| formula | symmetry | case | theory | remark | result | experiment |
|---|---|---|---|---|---|---|
| orthorhombic Pd₂Pt₃Ag₄ | #42 | - | MACE-MPA-0 (machine-learned potential) | - | bulk modulus 135 GPa | - |
| orthorhombic CrC | #63 | - | DFT (PBEsol) | - | density 6.751 g/cm³; mean distance to the nearest neighbour 1.976 Å; lattice constant a 2.608 Å; lattice constant b 7.060 Å; lattice constant c 3.421 Å; mean distance from the C site to its 2 nearest neighbours 2.002 Å | - |
| 1T-HfS₂ | #164 | (0001) in-plane biaxial strain of -0.75% | rev-vdW-DF2 | - | volume 21.7 Å³ per atom | - |
| Sr3Ca3CoCu2Al3 | Cm | at 2 GPa | DFT (r2SCAN) | - | computed band gap 0.00 eV | - |
| Sr3WN4 | Pmn21 | - | DFT (r2SCAN) | signs depend on the cell's orientation | second-harmonic coefficient (d33) -10.1 pm/V; second-harmonic coefficient (d31) 5.90 pm/V; second-harmonic coefficient (d32) 5.62 pm/V | - |
| monoclinic Cu₂NiSiO₅ | #12 | - | r2SCAN+U | - | bulk over shear modulus 2.65; longitudinal sound speed 6.40 km/s; transverse sound speed 3.21 km/s; mean sound speed 3.60 km/s; Debye temperature 478 K; minimum lattice thermal conductivity 1.4 W/(m K) | - |
| monoclinic BiICl₄ | #15 | - | r2SCAN+rVV10 | - | layer ionisation energy 7.23 eV; layer electron affinity 4.50 eV; layer thickness between outermost nuclei 6.55 Å; layer spacing in the crystal 9.92 Å; shortest contact between layers 3.64 Å | - |
| wurtzite GaN | #186 | complex formed by a C-for-N substitution and a Ge-for-Ga substitution | hybrid DFT (HSE06) | - | binding energy (positive if they attract) (Fermi level at mid-gap) 0.98 eV; binding energy (positive if they attract) (Fermi level at the conduction band's bottom) 0.98 eV; binding energy (positive if they attract) (between neutral defects) 3.39 eV | - |
| Li on InP(100) | - | - | r2SCAN with HSE06 band edges | this method failed a lab check: a barrier's change between two contacts on one III–V crystal; this method failed a lab check: a barrier's change between two nitrides or other such compounds on Si or Ge | electron barrier -0.49 eV; hole barrier 1.82 eV | - |
| tetragonal Sr₂Pd₃AuAs₄ | #115 | - | DFT (r2SCAN) | - | permittivity at 633 nm (ε1) -5.4; permittivity at 633 nm (ε2) 8.5 | - |
| cubic CuBC₄N₄ | #215 | (111) in-plane biaxial strain of +1.2% | DFT-LDA | - | volume 15.0 Å³ per atom | - |
| monoclinic HfZr₂NbN₄ | #10 | - | DFT (r2SCAN) | - | daylight through a 10 nm film 47 %; width of hyperbolic range 0.00 eV; mean interband ε2 from 800 to 2500 nm 39 | - |
| chalcopyrite-type ZnGeP₂ | - | single point on the r2SCAN geometry | AFQMC, under hydrostatic pressure | in a supercell of 8 atoms, carried to the infinite crystal by the RPA | bulk modulus 86 GPa | bulk modulus 79 GPa (energy-dispersive x-ray diffraction in a diamond anvil cell) |
| orthorhombic MgLa₃Al | #63 | - | hybrid DFT (HSE06) | - | density of states within about 0.2 eV of the Fermi level 0.723 states/eV per atom | - |
| tetragonal C₁₀H₆Cl₆N₂Zn | #117 | - | r2SCAN+rVV10 | - | mean electron mass 2.50 electron masses | - |
| spinel CdAl₂O₄(311) surface | - | - | DFT (r2SCAN) | - | surface ionization energy 5.92 eV | - |
| triclinic Na₄NpO₄(OH)₃·2H₂O | #2 | - | DFT (r2SCAN) | - | energy above hull 1 meV/atom; cohesive energy 4.10 eV/atom; density 3.46 g/cm³; formation energy with spin-orbit coupling -1.709 eV/atom | - |
| Y2C electride | R-3m | +1.6% biaxial strain in the (0001) plane | DFT-LDA | - | density of states within about 0.2 eV of the Fermi level 0.976 states/eV per atom; mean Fermi velocity 2.197 10⁵ m/s; energy relative to the unstrained cell 6.720 meV/atom; mean in-plane stress, positive in tension 2.994 GPa | - |
| triclinic C₁₂H₂₄CdN₁₀O₁₀ | #2 | - | r2SCAN+rVV10 | - | bulk over shear modulus 2.24; longitudinal sound speed 4.09 km/s; transverse sound speed 2.16 km/s; mean sound speed 2.42 km/s; Debye temperature 349 K; minimum lattice thermal conductivity 1.1 W/(m K) | - |
| Cu4GeTe5 | R-3m | - | PET-OMat-S (machine-learned potential) | - | volume 21.6 Å³ per atom | - |
| Sc4SiSeS2 | P2/m | - | DFT (r2SCAN) | - | reflectance (450 nm) 32 %; reflectance (550 nm) 39 %; reflectance (633 nm) 36 %; reflectance (650 nm) 35 % | - |
| rhombohedral Ta₂V₃Mn | #166 | - | PET-OMat-S (machine-learned potential) | - | lowest optical phonon at the zone centre (negative if imaginary) 148.0 cm⁻¹ | - |
| orthorhombic Sr₂CdO₃ | #44 | - | hybrid DFT (HSE06) | - | energy of formation -2.17 eV per atom | - |
| triclinic C₁₂H₁₂AuClF₆N₃P | #2 | - | r2SCAN+rVV10 | - | energy of formation -0.60 eV per atom | - |